Simulation summary

- C10H7FN2O2 (P2_1): r²SCAN with spin–orbit coupling valence spin splitting 0.00 meV, conduction spin splitting 0.00 meV
- V2CSe2 (R-3m): r²SCAN+rVV10 absorption of a small sphere in water (400 to 700 nm) 11 μm²/μm³, absorption of a small sphere in water (700 to 1350 nm) 4.9 μm²/μm³
- cubic Laves phase CaPt2: r2SCAN logarithmic mean energy of the phonons that couple in r2SCAN 11.1 meV, London penetration depth without defects in r2SCAN 49 nm, coherence length without defects in r2SCAN 549 nm, product of λ and the phonons' mean square energy in r2SCAN 79 meV²
- C4H14MnN8O6 (P-1): r²SCAN+rVV10 electrons per atom (filled shells, N 2p) 3.3, band centre from the valence band top (filled shells, N 2p) -5.41 eV, electrons per atom (filled shells, H 1s) 0.4, band centre from the valence band top (filled shells, H 1s) -8.62 eV
- layered LiVO2 (R-3m): PBE+U longitudinal speed of sound 7.24 km/s, transverse speed of sound 4.16 km/s, Debye temperature 642 K
- CuNb5Sn3 (P6_3/mcm): r2SCAN plasma frequency 2.46 eV, rms Fermi velocity 3.03 ×10⁵ m/s, resistivity times mean free path 27.2 ×10⁻¹⁶ Ω m², lowest plasma frequency 2.26 eV, highest plasma frequency 2.82 eV, resistivity times mean free path along best axis 20.8 ×10⁻¹⁶ Ω m²
- Po4RbSb2 (P-1), vacant rubidium site (VRb): r²SCAN+rVV10 with HSE06 band edges transition level above valence band (0/-1) 0.00 eV, transition level below conduction band (0/-1) 0.51 eV
- scheelite GeHfO4: PBE0 bulk modulus 239 GPa [observed: bulk modulus = 242 GPa (high-pressure angle-dispersive powder X-ray diffraction)]